First-principles data

Task: estimate the r2SCAN+rVV10 result for ZrTiSe₃Te [Cm] (ε_biax = -2% in the (100) plane).
Answer: theoretical band gap 0.00 eV

Q: What does HSE06 hybrid DFT give for Mg₃ZnCd₂S₃Se₃ [Cm]?
A: The mean distance from Zn to its 4 nearest neighbours is 2.447 Å and the mean distance from Cd to its 4 nearest neighbours is 2.594 Å.

Task: estimate the PBEsol+SOC result for Gd₃Ga₅O₁₂ garnet.
Answer: largest spin moment on one atom 6.743 μB and largest orbital moment on one atom, in size 0.016 μB

Task: estimate the r2SCAN with HSE06 band edges result for O on N's site in Si2ON2 [Cmc21] (remark: further charges may be stable).
Answer: zero phonon line (hole capture at charge -1) 4.55 eV, relaxation energy (hole capture at charge -1) 1.32 eV, mean phonon energy (hole capture at charge -1) 75 meV, lower bound on the Huang Rhys factor (hole capture at charge -1) 17.7, classical barrier to nonradiative capture (hole capture at charge -1) 1.96 eV and emission peak if radiative (hole capture at charge -1) 3.22 eV

Q: What does r2SCAN+rVV10 give for Ag4CdHf2OF12 [C2/m]?
A: The shear modulus is 16 GPa and the Young's modulus is 43 GPa.

Q: What does r2SCAN meta-GGA give for RbPbIF₂ [Cmcm]?
A: The electron mass (along c) is 0.60 m_e, the electron mass (along a) is 0.82 m_e and the electron mass (along b) is 1.3 m_e.

Q: What does r2SCAN+rVV10 give for a-Ga₀.₂₂Ge₀.₁₅Se₀.₆₃ (remark: a learned potential made the glass)?
A: The electronic dielectric constant is 6.64 and the static dielectric constant is 10.3.

Task: estimate the r2SCAN meta-GGA result for ScGa(BO₃)₂ [R-3] (600 K).
Answer: lattice thermal conductivity within one 100 nm grain (a) 6.0 W/(m K), lattice thermal conductivity within one 100 nm grain (b) 6.0 W/(m K) and lattice thermal conductivity within one 100 nm grain (c) 4.4 W/(m K)

Task: estimate the r2SCAN+rVV10 result for MgHg₂Te₃ [Cc] (300 K).
Answer: median free path (heat carriers) 19 nm, median speed (heat carriers) 1.2 km/s and median lifetime (heat carriers) 14 ps

Q: What does AM05 give for Ga₄PAsSb₂ [Pmm2]?
A: The lowest optical phonon at the zone centre (negative if imaginary) is 55.96 cm⁻¹.

Task: estimate the r2SCAN meta-GGA result for Fe₂Rh₆Pt [C2/m].
Answer: sizes of spin moments (with spin-orbit coupling, Fe) 3.34 μB

Experiment gives LiNiPO4 (Pnma) an optical gap of 5.1 eV (powder, main absorption edge in diffuse reflectance).
Q: What does r2SCAN+D4 give for olivine-type lithium nickel phosphate?
A: The theoretical least direct gap is 3.04 eV.

Q: What does r2SCAN meta-GGA give for Pb₂GeSiSe₈ [C2/m]?
A: The lowest optical phonon at the zone centre (negative if imaginary) is -83.86 cm⁻¹.

Q: What does BLYP give for LiLu2RuO6 [P21/c]?
A: The largest spin moment on one atom is 1.806 μB.

Task: estimate the DFT-LDA result for MoPtCu [P-6m2].
Answer: density of states within about 0.2 eV of the Fermi level 0.453 states/eV per atom and mean Fermi velocity 4.879 10⁵ m/s

Q: What does r2SCAN+rVV10 give for the Cd(0001)–CeO₂(111) interface?
A: The spacing is 2.51 Å.

Task: estimate the DFT (PBEsol) result for YNiAg [Cmcm] (using the YPtAg cell parameters).
Answer: phonon-limited resistivity at 300 K 22.3 μΩ cm

Q: What does HSE06 hybrid DFT give for a-Si₀.₅₇Sc₀.₂₉Y₀.₀₈Al₀.₀₆O₁.₇₈₅ (remark: a learned potential made the glass)?
A: The theoretical gap with tail states is 5.667 eV.

Q: What does r2SCAN meta-GGA give for Sc₂PtCuAl₄ [Amm2]?
A: The width of hyperbolic range is 0.00 eV and the mean interband ε2 from 800 to 2500 nm is 31.

Q: What does r2SCAN meta-GGA give for Ca₂La₂RhPt₂ [C2/m]?
A: The absorption of a small sphere in water (400 to 700 nm) is 21 μm²/μm³ and the absorption of a small sphere in water (700 to 1350 nm) is 8.2 μm²/μm³.

Q: What does r2SCAN+rVV10 give for Mg2NbN2 [P-3m1]?
A: The net magnetic moment is 0.00 μB/atom.

Experiment gives BaZrSi3O9 (P-6c2) a density of 3.85 g/cm³ (bazirite, synthetic).
Q: What does r2SCAN meta-GGA give for BaZrSi3O9 [P-6c2]?
A: The energy above hull is 0.0 meV/atom, the cohesive energy is 6.67 eV/atom and the density is 3.78 g/cm³.

Q: What does r2SCAN+rVV10 shifted to the HSE06 gap give for CsMgAsS₃ [P2₁/m]?
A: The theoretical onset above band gap is 0.47 eV, the onset of direct absorption at 10 per μm is 2.87 eV, the direct absorption at 589 nm is 0.00 per μm and the efficiency of an ideal solar cell 0.5 μm thick by direct absorption is 10.0 %.

Q: What does r2SCAN meta-GGA give for Pb₆TeSe₃Br₄ [P1]?
A: The density is 6.373 g/cm³, the mean distance to the nearest neighbour is 2.986 Å, the lattice constant a is 7.645 Å, the lattice constant b is 8.835 Å, the lattice constant c is 9.083 Å and the mean distance from Te to its 5 nearest neighbours is 3.165 Å.

Task: estimate the r2SCAN meta-GGA result for kotulskite (PdTe) [P63/mmc].
Answer: bulk modulus 105 GPa

Task: estimate the r2SCAN meta-GGA result for CaLa₂Rh₉ [R-3m].
Answer: permittivity at 633 nm (ε1) -8.5 and permittivity at 633 nm (ε2) 28

Q: What does DFT (PBEsol) give for AgF₂H [R-3m]?
A: The volume is 13.8 Å³/atom.

Task: estimate the r2SCAN+U result for Ba₃Mn₂ScO₉ [P-3m1].
Answer: electrons per atom (filled shells, O 2p) 5.1 and band centre from the Fermi level (filled shells, O 2p) -1.99 eV

Task: estimate the r2SCAN+rVV10 result for P-3m1 SrMg2N2(0001) on P-4m2 AlGaAs2(100) [zincblende (110)].
Answer: work of separation 0.95 J/m², shortest distance across 1.85 Å and interface dipole -1.55 eV

Task: estimate the r2SCAN+rVV10 result for NiGaF₇ [P-1].
Answer: net magnetic moment 0.00 μB/atom

Q: What does r2SCAN+rVV10 give for Sr2GeSe4 [P21/m]?
A: The mean Bader basin volume (Sr) is 19.8 Å³, the mean Bader basin volume (Ge) is 14.6 Å³ and the mean Bader basin volume (Se) is 35.6 Å³.

Task: estimate the WC result for Cd2HgZnTe4 [Cm].
Answer: mean electron effective mass 0.03 m_e